## Cs₂RbRuF₆ (Fm-3m)
r2SCAN shifted to the HSE06 gap results
direct-transition absorption coefficient α(589 nm): 0.00 per μm
ideal solar cell efficiency for a 0.5 μm thick absorber with direct absorption only: 0.0 %

## Li3LaCe2S6 (C2/m)
r²SCAN results
EFG Vzz (La): 4.35 ×10²¹ V/m²
EFG asymmetry parameter η at the La site: 0.02
abs(CQ) for La: 21.6 MHz
highest La NQR frequency: 4.64 MHz

## ZnAlAsS (R3m)
HSE06 results
calculated bandgap energy: 2.22 eV

## LiKO (R3m)
TASK results
remark: doubtful
direction-averaged hole mass mh (harmonic mean): 2.842 m0

## Y5MgRh6 (Immm)
r²SCAN results
remark: metallic, and in good metals electrons carry most of the heat
bulk-to-shear modulus ratio: 2.67
longitudinal wave speed cL: 4.71 km/s
transverse sound velocity: 2.35 km/s
vm: 2.64 km/s
Debye temperature θD: 294 K
minimum lattice thermal conductivity κ_min: 0.73 W m⁻¹ K⁻¹

## PtCu₂Al (Pmm2)
SCAN+rVV10 results
density of electronic states g(E) within roughly 0.2 eV on either side of the Fermi level: 0.307 states/eV per atom
avg. Fermi velocity vF: 7.534 10⁵ m/s

## YBS3 (P21/c), at 300 K
r²SCAN results
grain-interior phonon thermal conductivity parallel to a at 100 nm grain size: 1.5 W m⁻¹ K⁻¹
b-axis lattice thermal conductivity of a single 100 nm grain: 1.8 W m⁻¹ K⁻¹
c-axis lattice thermal conductivity of a single 100 nm grain: 1.9 W m⁻¹ K⁻¹

## orthorhombic lutetium molybdate, Cl substitutional on O (ClO), on the 8d position, fractional coordinates 0.17, 0.36, 0.21
r2SCAN with HSE06 band edges results
(0/+1) CTL above the VBM: 3.94 eV
(0/+1) CTL below the CBM: 1.54 eV

## CaIn₂SnO₆ (R3)
r²SCAN results
remark: signs depend on the cell's orientation
nonlinear optical coefficient d33: -1.41 pm/V
nonlinear optical coefficient d11: 1.14 pm/V
nonlinear optical coefficient d31: -0.64 pm/V
nonlinear optical coefficient d22: 0.26 pm/V

## calcium chloride (Pbca)
r²SCAN results
mean atomic volume: 25.1 Å^3/atom
observed: CaCl2 (Pnnm): volume = 28.09 Å³/atom (diffraction)

## ZnGaAlF₆ (P312)
r²SCAN results
frequency of the most intense Raman mode: 527 cm^-1
percentage of the total Raman spectral area in the strongest line: 39
scattering efficiency of the strongest Raman line: 20 ×10⁻⁹ per cm per sr
total Raman efficiency S_tot: 51 ×10⁻⁹ per cm per sr
mean ε∞: 2.38

## SrCo₂F₆ (P-31m)
r2SCAN+U results
remark: without LO-TO splitting
ω_max(Γ): 455 cm^-1